Simulation summary

crystal; space group; system; theory; remark; result; observed
InSnSb; P3m1, #156; -; r²SCAN+rVV10; -; "mean Bader charge on indium atoms 0.32 e; mean Bader charge on tin atoms 0.16 e; mean Bader charge on antimony atoms -0.49 e"; -
Ta2Pd3S8; Pbam, #55; T/K = 300; DFT (r2SCAN); -; "κ_ph 15 W/(m K); κ_L (isotopically pure) 16 W/(m K); lattice thermal conductivity κ_L for 100 nm grains 7.6 W/(m K); lattice thermal diffusivity 8.6 mm²/s; C_V 1.76 MJ/(m³ K); heat-capacity-weighted anharmonic linewidth (% of frequency) 0.63"; -
CuBi3O6; P2/m, #10; -; PBEsol+U; doubtful; directionally averaged hole effective mass (harmonic mean) 1.394 m_0; -
Ti2NbC; C2/m, #12; -; DFT (r2SCAN); -; formation energy -0.5 eV per atom; -
Sr2Co2As2N; C2/m, #12; -; DFT (r2SCAN); -; "Sr-4d N(E_F) per eV per Sr atom 0.16; Co-3d N(E_F) per eV per Co atom 0.75; As-4s N(E_F) per eV per As atom 0.014; As-4p N(E_F) per eV per As atom 0.29; N-2p N(E_F) per eV per N atom 0.19"; -
Mg2HgSe3; Cc, #9; Al atom occupying a Mg lattice site, 4a (0, 0.08, 0), allowed μ_i giving the lowest defect ΔH_f; r²SCAN+rVV10 with HSE06 band edges; -; "defect formation energy ΔH_D,q (q = +1, E_F = E_V) -1.34 eV; defect formation energy ΔH_D,q (q = 0, E_F = E_V) 0.84 eV; defect formation energy ΔH_D,q (q = -1, E_F = E_V) 3.44 eV"; -
La3RhAg; Pnma, #62; -; DFT (r2SCAN); -; cell volume per atom 29 Å³/atom; -
La3TiSb5; P63/mcm, #193; (0001) face, top layer La3Sb3, then TiSb2; r²SCAN+rVV10; -; work function 3.5 eV; -
Sr6CdZr(BO3)6; R-3; at 300 K; DFT (r2SCAN); -; "lattice thermal conductivity κ_L in the a direction 1.4 W/(m K); b-direction phonon thermal conductivity k_ph 1.4 W/(m K); κ_lat (c axis) 1.6 W/(m K)"; -
CoGe; P63/mcm, #193; -; DFT (r2SCAN); -; "ρ 8.10 g/cm3; E_coh 4.37 eV per atom; density of states at the Fermi level 0.342 per eV per atom"; CoGe (Ni3Sn4 type, C2/m): density = 8.24 g/cm³ (pycnometric)
YCoIn; C2/m, #12; -; DFT (r2SCAN); -; "shortest Co–Co distance 2.31 Å; NN Co–In separation 2.65 Å; NN Y–Co separation 2.70 Å"; -
ScHf2B6; P-31m, #162; neutral Sc on the Hf site, 27-atom supercell; revTPSS; doubtful; electronic DOS in a window of about ±0.4 eV centered on the Fermi energy 0.206 states/eV per atom; -
NbCu2; P6/mmm, #191; pressure: 12 GPa; DFT (r2SCAN); without LO-TO splitting; ω_max(Γ) 276 cm⁻¹; -
YPt2In; Amm2, #38; -; DFT (r2SCAN); -; "plasma energy 4.21 eV; rms Fermi velocity ⟨v_F²⟩^(1/2) 6.70 ×10⁵ m/s; electrical resistivity times electron MFP 20.5 ×10⁻¹⁶ Ω m²; min. plasma freq. 2.56 eV; maximum plasma frequency 5.44 eV; best-axis ρλ 13.0 ×10⁻¹⁶ Ω m²"; -
amorphous 57.1SnO2–20In2O3–17.9Al2O3–5Ga2O3 (mol%); -; -; r²SCAN+rVV10; a learned potential made the glass; "amorphous limit of thermal conductivity (Cahill–Pohl) at 300 K 1.0 W/(m K); high-T Cahill-Watson-Pohl minimum thermal conductivity 1.2 W/(m K); longitudinal acoustic (LA) sound velocity v_LA 5.67 km s⁻¹; shear wave speed 2.94 km s⁻¹"; -
Sn2RuSe6; P21/m, #11; -; r²SCAN+rVV10; -; formation energy -0.4 eV per atom; -
ordered GaSb0.5As0.5; I-42d, #122; -; r²SCAN+rVV10; -; "band center ε_5p − E_VBM of occupied Sb states -2.86 eV; arsenic 4s occupation number per atom 1.4; band center ε_4s − E_VBM of occupied As states -11.30 eV; arsenic 4p occupation number per atom 3.6; band center ε_4p − E_VBM of occupied As states -3.39 eV"; -
CaNi2Ge2; I4/mmm, #139; -; DFT (r2SCAN); -; "ρ 6.15 g/cm3; energy relative to competing phases -43 meV atom⁻¹; E_coh 4.39 eV per atom; density of states at the Fermi level 0.59 per eV per atom"; -
In2ZnSiTe4; I-42m, #121; -; BEEF-vdW; doubtful: the gap is so narrow that the bands may be crossed or inverted; computed band gap 0.1 eV; -
a-Sb46Se54; -; -; DFT (r2SCAN); a learned potential made the glass; ε(0) 28.364; -
Cu2Mn3O8; C2/m, #12; -; r²SCAN+U; -; computed E_g (direct) 0.77 eV; -
RbLiTlSe2; C2/m, #12; -; r²SCAN+rVV10; -; "perceptual lightness L* 49; a* coordinate in CIELAB color space 17; b* (CIELAB color) -4; CIE 1976 a,b chroma 17"; -
β-AgGaO2; -; -; DFT (r2SCAN); without LO-TO splitting; ω_max(Γ) 761 cm⁻¹; AgGaO2 (3-layer polytype, R-3m): highest zone-centre phonon = 674 cm⁻¹ (powder, Raman)
Mg2NbIn4; I4/mmm; -; DFT (r2SCAN); -; "perceptual lightness L* 76; a* coordinate in CIELAB color space -1; b* (CIELAB color) -8; CIE 1976 a,b chroma 8"; -
rh-In2O3; -; Pr atom occupying an In lattice site; r²SCAN with HSE06 band edges; 4f levels left out; "(+1/0) defect level above the top of the valence band 0.52 eV; donor ionization energy (+1/0) 2.22 eV"; -
IrPTe; Pbca, #61; -; DFT (r2SCAN); -; computed E_g^dir 1.121 eV; -
rhombohedral LaOF; R-3m, #166; Mg atom occupying a La lattice site, at the defect's most favorable μ limit; r²SCAN with HSE06 band edges; further charges may be stable; defect formation energy E^f for a mid-gap Fermi level 1.11 eV; -
HgMg5S4Te2; R3, #146; -; HISS; -; frequency of the lowest Γ-point optical mode (negative values denote imaginary frequencies) 44.06 cm⁻¹; -
Ca2InBi5; I4/mmm, #139; -; DFT (r2SCAN); -; electronic DOS in a window of about ±0.4 eV centered on the Fermi energy 0.470 states/eV per atom; -
ordered ZnTe0.5Se0.5; Cm, #8; N atom occupying a Se lattice site, 2a (0.18, 0, 0.05), allowed μ_i giving the lowest defect ΔH_f; r²SCAN+rVV10 with HSE06 band edges; -; "defect formation energy ΔH_D,q (q = 0, E_F = E_V) 2.33 eV; defect formation energy ΔH_D,q (q = -1, E_F = E_V) 2.38 eV"; -
Ag2ZnSiO4; I-4, #82; (100) face, 9.9 Å thick layer; MS0; -; surface ionization potential 6.2 eV; -
Cs4ErY3Se8; R-3m, #166; -; r²SCAN+rVV10; -; "in-plane (ab) electron effective mass 0.45 m_0; electron effective mass along c 0.57 m_0"; -